[r2SCAN+rVV10] CuSeO3 [C2/m, No. 12]: DOS effective mass m*_DOS (holes) = 10 m_e, effective density of states at the valence band edge at 300 K = 8.2e+20 cm^-3, energy separation to the next valence band of the same spin = 0.22 eV
[PBEsol, Reuss's bound, as under hydrostatic pressure] PbAlO(BO3) [Pnma, No. 62]: bulk modulus K = 67 GPa
[r2SCAN] Ba3InTe2O9 [P-3m1, No. 164]: bulk modulus K = 135 GPa
[the RPA on a reaction (on r2SCAN's orbitals)] SrMg2H6 [P4/mmm, No. 123]: ΔE_RPA for H2 evolution = 0.88 eV per molecule
[r2SCAN+rVV10] amorphous tantalum titanium oxide (Ti/(Ta+Ti) = 0.25) (remark: a learned potential made the glass): Cahill–Pohl κ_min at 300 K = 0.82 W/(m·K), glass-limit thermal conductivity from Cahill's formula for T ≫ Θ_D = 0.89 W/(m·K), longitudinal sound velocity = 4.35 km s⁻¹, transverse sound velocity v_t = 2.34 km s⁻¹
[r2SCAN with HSE06 band edges] GaAlP2 [P-4m2], interstitial P (remark: further charges may be stable): free-to-bound emission linewidth at 300 K (hole capture in charge state -1) = 0.26 eV
[r2SCAN+rVV10 shifted to the HSE06 gap] Cs3Sn2Br4Cl3 [Immm, No. 71]: refractive index for 589 nm light polarised parallel to the a-axis = 2.23, index of refraction along b at a wavelength of 589 nm = 2.75, index of refraction along c at a wavelength of 589 nm = 2.17
[r2SCAN+rVV10] (11-2) C3H5LiO4 surface [P2_1/c, No. 14], top layer H (out of Li2H5CO), then Li2H4CO (out of Li2H5CO) and HO3, from the bulk band edges: E_vac − E_CBM = 1.25 eV
[DD-r2SCANH] AgCd2AlS4 [I-42m, No. 121]: calculated electronic band gap = 3.01 eV
[r2SCAN+U] SrCoF6 [R-3, No. 148]: Curie-Weiss temperature θ_CW = -0.71 K
[r2SCAN+rVV10] C16H16ClNO2S [P-1, No. 2]: distance between the nearest hydrogen and nitrogen atoms = 1.01 Å, distance between the nearest carbon and hydrogen atoms = 1.08 Å, NN C–C separation = 1.35 Å, distance between the nearest carbon and nitrogen atoms = 1.36 Å, distance between the nearest oxygen and sulfur atoms = 1.45 Å, distance between the nearest carbon and chlorine atoms = 1.74 Å
[vdW-DF2] fcc Ir, -1.6% biaxial strain in the (111) plane: volume per atom = 15.5 Å^3/atom; vs expt.: unstrained Ir (Fm-3m): volume = 14.15 Å³/atom (diffraction)
[r2SCAN] Ni8Ga2Si [C2/m, No. 12]: color coordinate L* = 81, CIELAB red-green coordinate a* = 0.00, CIELAB b* (+ yellow, − blue) = 8, metric chroma C*_ab = 8
[r2SCAN] ScPd2Zn10 [Fmmm, No. 69]: heat of formation = -0.28 eV atom⁻¹
[r2SCAN] SrMoO4 [P2_1/c, No. 14]: elastic stiffness constant C44 = 25.1 GPa, elastic stiffness constant C55 = 13.2 GPa, elastic stiffness constant C66 = 18.3 GPa, elastic stiffness constant C15 = 3.8 GPa, elastic stiffness constant C25 = -3.1 GPa, elastic stiffness constant C35 = 0.3 GPa
[r2SCAN+rVV10] BeGeSb2 [I-42d, No. 122], at 300 K: a-axis phonon thermal conductivity κ_ph = 38 W/(m·K), κ_ph ∥ b = 38 W/(m·K), κ_L along c = 36 W/(m·K)
[r2SCAN with HSE06 band edges] wurtzstannite Cu2ZnGeS4, point defect V_S, site 4b at 0.24 0.84 0.87, in the growth that favours it most (remark: further charges may be stable): formation energy in the 0 charge state with the Fermi level at the valence band maximum = 1.78 eV
[PBEsol] Cr3C2 [Cmcm]: modulus of rigidity (G) = 159 GPa, Young's modulus = 412 GPa; vs expt.: Cr3C2 (Pnma): shear modulus = 182 GPa (polycrystal, ultrasonic interferometry); Cr3C2 (orthorhombic, Pnma): Young's modulus = 400 GPa (approximate value)
[HSE06] Tb2CI2 [P-3m1, No. 164] (remark: 4f levels left out): calculated electronic band gap = 0.97 eV
[r2SCAN] TiW2Rh9 [P4/mmm, No. 123]: elastic stiffness constant C11 = 459 GPa, elastic stiffness constant C12 = 203 GPa, elastic stiffness constant C13 = 203 GPa, elastic stiffness constant C33 = 450 GPa, elastic stiffness constant C44 = 201 GPa, elastic stiffness constant C66 = 209 GPa
[HISS] ZrIrCo4 [F-43m]: calculated electronic band gap = 0.00 eV
[MACE-MPA-0 (machine-learned potential)] SnSeO5 [C2/c]: Debye temperature from elastic constants = 327.0 K
[r2SCAN] FeRh6Pt2 [P42/mnm]: Fermi-level DOS including spin-orbit effects = 1.19 per eV per atom, cohesive energy with SOC = 5.24 eV atom⁻¹
[CHGNet 0.3.0 (machine-learned potential)] Ca2Pt5AuAl4 [Cmmm, No. 65], +1.5% uniaxial strain along [001], other dimensions held (remark: without LO-TO splitting): highest optical phonon frequency at Γ = 312 cm^-1